Computed values

Q: What does PBEsol give for cubic ordered Hf$_{0.75}$Ti$_{0.25}$N in Pm$\bar{3}$m, cubic?
A: The formation enthalpy is -1.96 eV per atom.

Q: What does MACE-MPA-0 (machine-learned potential) give for LiMg2P2 in I4/mmm?
A: The formation enthalpy is -0.42 eV per atom.

Task: estimate the r²SCAN+rVV10 result for tetragonal K$_{2}$TlF$_{3}$ in I4/mmm, tetragonal.
Answer: formation enthalpy -2.58 eV per atom

Task: estimate the optB86b-vdW result for orthorhombic bismuth sulfochloride in Pnma, orthorhombic.
Answer: formation enthalpy -0.78 eV per atom
As measured, BiSCl (Pnma) has a formation enthalpy of -208 kJ/mol (at 298 K, from decomposition pressures).